Simulation summary

L12 ScGa3 [Pm-3m] was studied in r2SCAN, where its volumetric mass density equals 6.25 g/cm3, its energy relative to the most stable decomposition products equals -45 meV/atom, its cohesive energy (E<sub>coh</sub>) equals 3.65 eV/atom and its density of states at the Fermi level equals 0.43 per eV per atom.
lithium-doped ZnO with a dopant concentration of 10^15.3 cm⁻³, annealed at 950 °C after growth at 1000 °C, an anion share of 0.85 and a hydrogen partial pressure of 10^0 bar was studied in VASP (PBEsol with hybrid band edges) (remark: hydrogen from H2 or its compound with the anion, whichever gives it the lower chemical potential), where its Fermi energy at room temperature equals 0.404 eV, its log₁₀ of the solubility C<sub>sol</sub> in cm⁻³ equals 20.80 and its supersaturation in energy terms equals -1.25 eV.
Within TASK, Y<sub>3</sub>Au<sub>3</sub>Sb<sub>4</sub> [I-43d, cubic] is found to have a calculated direct–fundamental bandgap difference (TASK) of 0.09 eV.
A sheet of In2SeS [P63mc] (1 layer) was studied in PBE+D3(BJ), where its energy of cleavage equals 0.3 J m-2.
IrSeBr [F-43m, cubic] was studied in r2SCAN+D4, where its volumetric mass density equals 7.98 g/cm3 and its energy relative to the most stable decomposition products equals 49 meV/atom.
AgAuI4 [P21/c] was studied in HSE06+D3, where its calculated energy band gap equals 0.6 eV.
Within r2SCAN, YbNi<sub>4</sub>P<sub>2</sub> [P4<sub>2</sub>/mnm, tetragonal] is found to have a volumetric mass density of 8.89 g/cm3, a cohesive energy (E<sub>coh</sub>) of 4.73 eV/atom and a density of states at the Fermi level of 0.82 per eV per atom.
TeBr<sub>2</sub>Cl<sub>2</sub> [I-42m, tetragonal] was studied in HSE06, where its calculated energy band gap equals 3.5 eV.
NbPO5 [P4/nmm] was studied in BLYP (remark: doubtful), where its hole eff. mass (directional harmonic avg.) equals 2.017 m0.
Ti<sub>2</sub>Br [P-3m1, trigonal] was studied in rev-vdW-DF2, where its volume equals 20 Å3/atom.
ScGa3Al2 [P4mm] was studied in r2SCAN, where its fraction of incident solar radiation absorbed by a flat surface equals 23 %, its localized surface plasmon resonance quality factor −ε<sub>1</sub>/ε<sub>2</sub> at 633 nm equals 0.60, its reflectance at 633 nm equals 74 %, its T<sub>vis</sub> (daylight, 10 nm thick film) equals 9 %, its difference in reflectivity between polarization directions at a wavelength of 633 nm equals 1 points and its middle principal plasma frequency normalised by the highest equals 1.
Within rev-vdW-DF2, YPt<sub>2</sub>Te<sub>6</sub> [P-3m1, trigonal] is found to have a volumetric mass density of 8.39 g/cm3, an energy relative to the most stable decomposition products of 33 meV/atom and a density of states at the Fermi level of 0.25 per eV per atom.
TlSr<sub>2</sub>SbO<sub>6</sub> [R3, rhombohedral] was studied in HSE06, where its ΔE<sub>f</sub> equals -1.9 eV/atom.
Within r2SCAN+rVV10, from the Fermi surface, NiPd<sub>2</sub>Te<sub>6</sub> [P-3m1, trigonal] is found to have an average plasma frequency of 4.79 eV.
Within r2SCAN, CuF<sub>4</sub> [Fdd2, orthorhombic] is found to have a volumetric mass density of 4.14 g/cm3, an energy relative to the most stable decomposition products of 175 meV/atom and a cohesive energy (E<sub>coh</sub>) of 2.65 eV/atom.
AsTeI [P2<sub>1</sub>/m, monoclinic] was studied in r2SCAN with spin-orbit coupling, where its E<sub>g</sub> (r2SCAN+SOC) equals 0.96 eV.
the (100) ScNbSi<sub>2</sub> surface [Pmn2<sub>1</sub>, orthorhombic] (t<sub>film</sub> = 7.4 Å) was studied in LDA (remark: doubtful: it includes the strain energy of another functional's geometry), where its surface energy per unit area equals 2.2 J m-2.
Within r2SCAN+rVV10, Li<sub>3</sub>Tl<sub>3</sub>Gd<sub>2</sub>F<sub>12</sub> [P1, triclinic] is found to have a ΔE<sub>f</sub> of -3.2 eV/atom.
Within HSE06, Ta<sub>2</sub>VO<sub>6</sub> [P4<sub>2</sub>/mnm, tetragonal] is found to have a max. atomic moment of 2.18 Bohr magnetons and a magnetisation μ<sub>0M</sub> of 0.00 T.
Within LDA, BeZnS<sub>2</sub> [P-4m2, tetragonal] (remark: without LO-TO splitting) is found to have an ω<sub>max</sub>(Γ) of 579 1/cm.
Within rev-vdW-DF2, NbOBr<sub>2</sub> (niobium oxide dibromide) [P-1, triclinic] is found to have a volumetric mass density of 4.85 g/cm3 and an energy relative to the most stable decomposition products of -39 meV/atom.
Within optB88-vdW, ordered Ga<sub>0.5</sub>Al<sub>0.5</sub>N [P4/mmm, tetragonal] (uniaxial [001] strain of -1%) is found to have a volume of 9 Å3/atom.
KPt<sub>2</sub>Al<sub>2</sub> [I4/mmm, tetragonal] was studied in r2SCAN+rVV10, where its width of the hyperbolic energy window equals 0.00 eV, its chroma in the L*a*b* color space equals 13, its CIE 1976 lightness (L*) equals 83, its CIE a* equals 1, its b* value equals 13 and its minimum ħω_p over polarizations equals 5.44 eV.
In the lab, unstrained GaAs (F-43m) shows a volume of 22.59 Å³/atom (diffraction). zinc-blende GaAs [F-43m] (-1% uniaxial strain along [110]) was studied in WC, where its volume equals 23 Å3/atom.